DFT results

Task: estimate the G0W0 and the Wannier-Mott model, for the lowest exciton, which may be dark or indirect result for 2H-Se2W (P63/mmc) (on the r2SCAN+rVV10 structure) (remark: estimated for the indirect exciton, with the direct one at 1.89 eV, and with the binding by the Wannier–Mott model).
Answer: calculated Eg,opt 1.43 eV
Experimentally, it has a band gap of 1.35 eV (295 K, optical absorption and photoresponse).

Q: What does r2SCAN with independent particles and r2SCAN's gap, where absorption reaches 1 per μm give for beta-CdP2 (on the r2SCAN structure) (remark: by direct transitions alone, 0.30 eV above the indirect gap)?
A: The calculated Eg,opt is 1.96 eV.
When it is measured, the band gap is 2.02 eV (single crystal, 293 K).